DFT results

GeSi5C6 in C222; PET-OMAD-S (machine-learned potential); lowest q = 0 optical phonon frequency ν_opt (minus sign if imaginary) 240.4 cm^-1; directionally averaged linear coefficient of thermal expansion (CTE) at 300 K 2.612 10⁻⁶/K; overall Grueneisen parameter (T = 300 K) 0.730; heat capacity at constant pressure (300 K) 170.6 J/(mol K); 298.15 K entropy 114.96 J/(mol K)
Zr2N2O in I4/mmm; r2SCAN; lowest q = 0 optical phonon frequency ν_opt (minus sign if imaginary) 168.3 cm^-1; overall Grueneisen parameter (T = 300 K) 0.199; heat capacity at constant pressure (300 K) 93.00 J/(mol K); 298.15 K entropy 93.40 J/(mol K)
B3P2Sb in P3m1; PET-OMAD-S (machine-learned potential); lowest q = 0 optical phonon frequency ν_opt (minus sign if imaginary) 71.40 cm^-1; directionally averaged linear coefficient of thermal expansion (CTE) at 300 K 2.554 10⁻⁶/K; overall Grueneisen parameter (T = 300 K) 0.519; heat capacity at constant pressure (300 K) 99.36 J/(mol K); 298.15 K entropy 93.06 J/(mol K)
W3Ta in P4/mmm; PET-OMAD-S (machine-learned potential); lowest q = 0 optical phonon frequency ν_opt (minus sign if imaginary) 137.6 cm^-1; directionally averaged linear coefficient of thermal expansion (CTE) at 300 K 5.123 10⁻⁶/K; overall Grueneisen parameter (T = 300 K) 1.663; heat capacity at constant pressure (300 K) 96.04 J/(mol K); 298.15 K entropy 136.92 J/(mol K)
MgRh2Ga in Fm-3m; PBEsol; lowest q = 0 optical phonon frequency ν_opt (minus sign if imaginary) 186.4 cm^-1; directionally averaged linear coefficient of thermal expansion (CTE) at 300 K 10.12 10⁻⁶/K; overall Grueneisen parameter (T = 300 K) 1.922; heat capacity at constant pressure (300 K) 94.00 J/(mol K); 298.15 K entropy 117.04 J/(mol K)
BaSrMg4 in F-43m; r2SCAN; lowest q = 0 optical phonon frequency ν_opt (minus sign if imaginary) 93.78 cm^-1; directionally averaged linear coefficient of thermal expansion (CTE) at 300 K 21.24 10⁻⁶/K; overall Grueneisen parameter (T = 300 K) 1.268; heat capacity at constant pressure (300 K) 151.68 J/(mol K); 298.15 K entropy 241.98 J/(mol K)
Ga3P2As in Pmn2_1; PET-OMAD-S (machine-learned potential); lowest q = 0 optical phonon frequency ν_opt (minus sign if imaginary) 60.06 cm^-1; directionally averaged linear coefficient of thermal expansion (CTE) at 300 K 4.688 10⁻⁶/K; overall Grueneisen parameter (T = 300 K) 0.580; heat capacity at constant pressure (300 K) 134.88 J/(mol K); 298.15 K entropy 177.54 J/(mol K)
HfSnGe2O8 in Cmmm; r2SCAN; lowest q = 0 optical phonon frequency ν_opt (minus sign if imaginary) 97.40 cm^-1; directionally averaged linear coefficient of thermal expansion (CTE) at 300 K 3.967 10⁻⁶/K; overall Grueneisen parameter (T = 300 K) 1.002; heat capacity at constant pressure (300 K) 218.0 J/(mol K); 298.15 K entropy 195.4 J/(mol K)
Ga2AsSb in P3m1; PET-OMAD-S (machine-learned potential); lowest q = 0 optical phonon frequency ν_opt (minus sign if imaginary) 46.17 cm^-1; directionally averaged linear coefficient of thermal expansion (CTE) at 300 K 8.063 10⁻⁶/K; linear thermal expansion coefficient perpendicular to the c axis at 300 K 11.20 10⁻⁶/K; linear thermal expansivity along c at 300 K 1.787 10⁻⁶/K; overall Grueneisen parameter (T = 300 K) 0.829; heat capacity at constant pressure (300 K) 95.12 J/(mol K)
WMoPt2 in Pmmm; PBEsol; lowest q = 0 optical phonon frequency ν_opt (minus sign if imaginary) 100.4 cm^-1; directionally averaged linear coefficient of thermal expansion (CTE) at 300 K 7.609 10⁻⁶/K; overall Grueneisen parameter (T = 300 K) 2.661; heat capacity at constant pressure (300 K) 99.72 J/(mol K); 298.15 K entropy 146.12 J/(mol K)
Ga2AlPSb2 in Imm2; PBEsol; lowest q = 0 optical phonon frequency ν_opt (minus sign if imaginary) 50.82 cm^-1; directionally averaged linear coefficient of thermal expansion (CTE) at 300 K 4.573 10⁻⁶/K; overall Grueneisen parameter (T = 300 K) 0.563; heat capacity at constant pressure (300 K) 138.00 J/(mol K); 298.15 K entropy 200.88 J/(mol K)
CaBi2O6 in P-31m; PET-OMAD-S (machine-learned potential); lowest q = 0 optical phonon frequency ν_opt (minus sign if imaginary) 72.45 cm^-1; directionally averaged linear coefficient of thermal expansion (CTE) at 300 K 7.030 10⁻⁶/K; overall Grueneisen parameter (T = 300 K) 0.675; heat capacity at constant pressure (300 K) 182.34 J/(mol K); 298.15 K entropy 205.56 J/(mol K)
wurtzite-derived Mg2SbN3 in Cmc2_1; PBEsol; lowest q = 0 optical phonon frequency ν_opt (minus sign if imaginary) 132.4 cm^-1; directionally averaged linear coefficient of thermal expansion (CTE) at 300 K 5.119 10⁻⁶/K; overall Grueneisen parameter (T = 300 K) 0.835; heat capacity at constant pressure (300 K) 109.50 J/(mol K); 298.15 K entropy 98.34 J/(mol K)
Al2B4N5As in R3; PET-OMAD-S (machine-learned potential); lowest q = 0 optical phonon frequency ν_opt (minus sign if imaginary) 217.5 cm^-1; directionally averaged linear coefficient of thermal expansion (CTE) at 300 K 3.344 10⁻⁶/K; overall Grueneisen parameter (T = 300 K) 0.797; heat capacity at constant pressure (300 K) 164.0 J/(mol K); 298.15 K entropy 106.79 J/(mol K)
MoAl in P4/nmm; r2SCAN; lowest q = 0 optical phonon frequency ν_opt (minus sign if imaginary) 204.2 cm^-1; directionally averaged linear coefficient of thermal expansion (CTE) at 300 K 7.256 10⁻⁶/K; overall Grueneisen parameter (T = 300 K) 1.584; heat capacity at constant pressure (300 K) 45.56 J/(mol K); 298.15 K entropy 49.18 J/(mol K)
GaAl2P3 in Imm2; PBEsol; lowest q = 0 optical phonon frequency ν_opt (minus sign if imaginary) 111.7 cm^-1; average high-frequency dielectric constant 9.036; directionally averaged linear coefficient of thermal expansion (CTE) at 300 K 3.475 10⁻⁶/K; overall Grueneisen parameter (T = 300 K) 0.524; heat capacity at constant pressure (300 K) 126.36 J/(mol K); 298.15 K entropy 138.00 J/(mol K)
MoPt in P4/mmm; PET-OMAD-S (machine-learned potential); lowest q = 0 optical phonon frequency ν_opt (minus sign if imaginary) 134.9 cm^-1; directionally averaged linear coefficient of thermal expansion (CTE) at 300 K 8.009 10⁻⁶/K; linear thermal expansion coefficient perpendicular to the c axis at 300 K 12.02 10⁻⁶/K; linear thermal expansivity along c at 300 K -0.007 10⁻⁶/K; overall Grueneisen parameter (T = 300 K) 2.564; heat capacity at constant pressure (300 K) 48.52 J/(mol K)
Ni2P in Fm-3m; r2SCAN; lowest q = 0 optical phonon frequency ν_opt (minus sign if imaginary) 235.4 cm^-1; directionally averaged linear coefficient of thermal expansion (CTE) at 300 K 10.29 10⁻⁶/K; overall Grueneisen parameter (T = 300 K) 1.909; heat capacity at constant pressure (300 K) 69.15 J/(mol K); 298.15 K entropy 77.25 J/(mol K) [lab value: Ni2P (P-62m): linear thermal expansion coefficient 15.05 10⁻⁶/K (300 to 1073 K), heat capacity 64.81 J/(mol K) (298 K), standard entropy 77.4 J/(mol K) (298 K)]
AuCuSn in I4/mmm; PBEsol; lowest q = 0 optical phonon frequency ν_opt (minus sign if imaginary) 36.83 cm^-1; directionally averaged linear coefficient of thermal expansion (CTE) at 300 K 19.34 10⁻⁶/K; overall Grueneisen parameter (T = 300 K) 2.728; heat capacity at constant pressure (300 K) 77.04 J/(mol K); 298.15 K entropy 135.81 J/(mol K)
AsNO in I212121; r2SCAN; lowest q = 0 optical phonon frequency ν_opt (minus sign if imaginary) 187.8 cm^-1; directionally averaged linear coefficient of thermal expansion (CTE) at 300 K 5.479 10⁻⁶/K; overall Grueneisen parameter (T = 300 K) 0.383; heat capacity at constant pressure (300 K) 50.91 J/(mol K); 298.15 K entropy 51.42 J/(mol K)
MgIn2GeN4 in I-42m; r2SCAN; lowest q = 0 optical phonon frequency ν_opt (minus sign if imaginary) 142.7 cm^-1; directionally averaged linear coefficient of thermal expansion (CTE) at 300 K 3.932 10⁻⁶/K; overall Grueneisen parameter (T = 300 K) 0.788; heat capacity at constant pressure (300 K) 147.12 J/(mol K); 298.15 K entropy 146.88 J/(mol K)
arsenopyrite FeAsS, at 3 GPa; r2SCAN; lowest q = 0 optical phonon frequency ν_opt (minus sign if imaginary) 150.2 cm^-1; directionally averaged linear coefficient of thermal expansion (CTE) at 300 K 6.834 10⁻⁶/K; overall Grueneisen parameter (T = 300 K) 1.374; heat capacity at constant pressure (300 K) 63.48 J/(mol K); 298.15 K entropy 60.00 J/(mol K) [lab value: FeAsS (P21/c) at ambient pressure: linear thermal expansion coefficient 10.3 10⁻⁶/K (300 to 673 K, in situ synchrotron X-ray diffraction), standard entropy 68.49 J/(mol K) (298.15 K, integrated low-temperature calorimetric heat capacity); FeAsS (arsenopyrite, P21/c) at ambient pressure: heat capacity 68.44 J/(mol K) (298 K)]
Al2Ga3N5 in Imm2; PET-OMAD-S (machine-learned potential); lowest q = 0 optical phonon frequency ν_opt (minus sign if imaginary) 125.5 cm^-1; directionally averaged linear coefficient of thermal expansion (CTE) at 300 K 3.604 10⁻⁶/K; overall Grueneisen parameter (T = 300 K) 0.789; heat capacity at constant pressure (300 K) 169.9 J/(mol K); 298.15 K entropy 145.9 J/(mol K)
monoclinic HfO2 in P21/c, at 6 GPa; r2SCAN; lowest q = 0 optical phonon frequency ν_opt (minus sign if imaginary) 140.1 cm^-1; directionally averaged linear coefficient of thermal expansion (CTE) at 300 K 4.924 10⁻⁶/K; overall Grueneisen parameter (T = 300 K) 0.952; heat capacity at constant pressure (300 K) 55.29 J/(mol K); 298.15 K entropy 52.32 J/(mol K) [lab value: HfO2 (P21/c) at ambient pressure: heat capacity 60.3 J/(mol K) (298.15 K, evaluated compilation); HfO2 (monoclinic, P21/c) at ambient pressure: linear thermal expansion coefficient 6.1 10⁻⁶/K, standard entropy 59.4 J/(mol K) (298 K)]